Simulation summary

RbKCuBr4 (P21/m) was studied in r²SCAN+U+rVV10, where its calculated smallest direct gap equals 0.70 eV.

Within HSEsol, Bi2TeO6 (P212121) is found to have a calculated smallest direct gap of 4.01 eV, a calculated Eg (with SOC) of 3.29 eV and a theoretical density of 7.99 g/cm^3.

Within HSE, Tl2Cd2(SO4)3 (P212121) is found to have a calculated smallest direct gap of 6.02 eV, a calculated Eg (with SOC) of 5.80 eV and a calculated smallest direct gap including spin–orbit coupling (SOC) of 5.89 eV.

Within HSE, YbSnBr4 (P2/m) is found to have a calculated smallest direct gap of 2.20 eV, a calculated Eg (with SOC) of 1.54 eV and a calculated smallest direct gap including spin–orbit coupling (SOC) of 1.54 eV.

Within HSE, MgAl(PO4)F2 (Pna21) is found to have a calculated smallest direct gap of 8.09 eV.

Li4V2F9 (P-3c1) was studied in HSE, where its calculated smallest direct gap equals 1.97 eV.

C6H4BCl3N2Se (C2/m) was studied in HSE, where its calculated smallest direct gap equals 2.37 eV and its calculated Eg (with SOC) equals 2.32 eV.

Within HSE, Cr2Ti5O13 (P-1) is found to have a calculated smallest direct gap of 2.86 eV.

LaBiO4 (I41/a) was studied in GW (G0W0@r²SCAN), where its calculated smallest direct gap equals 3.00 eV, its quasiparticle weight at the valence band maximum equals 0.72, its spectral weight of the quasiparticle peak at the CBM equals 0.78, its calculated Eg (with SOC) equals 2.97 eV and its calculated smallest direct gap including spin–orbit coupling (SOC) equals 3.02 eV.

C6H10F6N2Si (P2/c) was studied in HSE, where its calculated smallest direct gap equals 5.47 eV and its calculated Eg (with SOC) equals 5.45 eV.

Within HSE, LiMoF6 (C2/m) is found to have a calculated smallest direct gap of 2.20 eV.

Within r²SCAN+rVV10, C28H32B2N8O2S4U (P-1) is found to have a calculated smallest direct gap of 1.53 eV and a calculated Eg (with SOC) of 1.39 eV.

Within HSE, Rb(NH3)2Br (C2/c) is found to have a calculated smallest direct gap of 5.38 eV and a calculated Eg (with SOC) of 5.30 eV.

Within B3LYP, delta-Y2S3 (P21/m) (on the r2SCAN structure) is found to have a calculated smallest direct gap of 2.85 eV. Experimentally, it has a band gap of 2.58 eV (monoclinic).

SrCuInSe3 (P21/m) was studied in r²SCAN+rVV10, where its calculated smallest direct gap equals 0.58 eV.

AlPO4 (I-4) was studied in HSE, where its calculated smallest direct gap equals 7.81 eV.

Within GW (G0W0@r²SCAN), ZnZrO3 (R-3c) is found to have a calculated smallest direct gap of 5.77 eV, a quasiparticle weight at the valence band maximum of 0.77, a spectral weight of the quasiparticle peak at the CBM of 0.83, a calculated Eg (with SOC) of 5.70 eV and a calculated smallest direct gap including spin–orbit coupling (SOC) of 5.77 eV.

KNaBr2 (R-3m) was studied in HSE, where its calculated smallest direct gap equals 5.53 eV, its calculated Eg (with SOC) equals 5.36 eV and its calculated smallest direct gap including spin–orbit coupling (SOC) equals 5.36 eV.

Zn3OF4 (Cc) was studied in HSE, where its calculated smallest direct gap equals 3.92 eV and its calculated Eg (with SOC) equals 3.88 eV.

Ag2ZnSiO4 (Pc) was studied in HSE, where its calculated smallest direct gap equals 2.33 eV.

Within HSE, Rb2WO4 (C2/m) is found to have a calculated smallest direct gap of 6.45 eV.

AgMg4(AsO4)3 (I-42d) was studied in r²SCAN, where its calculated smallest direct gap equals 2.74 eV.

Within HSE, NaCl-type SrTe is found to have a calculated smallest direct gap of 3.29 eV, a calculated Eg (with SOC) of 2.18 eV, a theoretical density of 4.75 g/cm^3 and a formation energy ΔEcp relative to the most competing phases of -319 meV/atom. When SrTe (Fm-3m) is measured, the smallest direct gap is 3.6 eV (optical spectroscopy) and the density is 4.83 g/cm³ (rock-salt).

Within HSE, Sr3Bi2O (Pbam) is found to have a calculated smallest direct gap of 0.33 eV, a calculated Eg (with SOC) of 0.08 eV and a calculated smallest direct gap including spin–orbit coupling (SOC) of 0.29 eV.